Simulation summary

compound & space group & system & theory & remark & V/N [Å^3/atom] & measured \\
\hline
α-germanium(II) sulfide & - & +1.6% strain applied along the [001] axis & DFT-LDA & doubtful: it relaxed to a cell whose proportions differ from the given one's by over 8% & 19.2 & unstrained GeS (Pnma): volume = 20.54 Å³/atom (diffraction) \\
tetragonal Hf₂Pt₂AlBi & No. 122 & - & DFT (r2SCAN) & - & 21.1 & - \\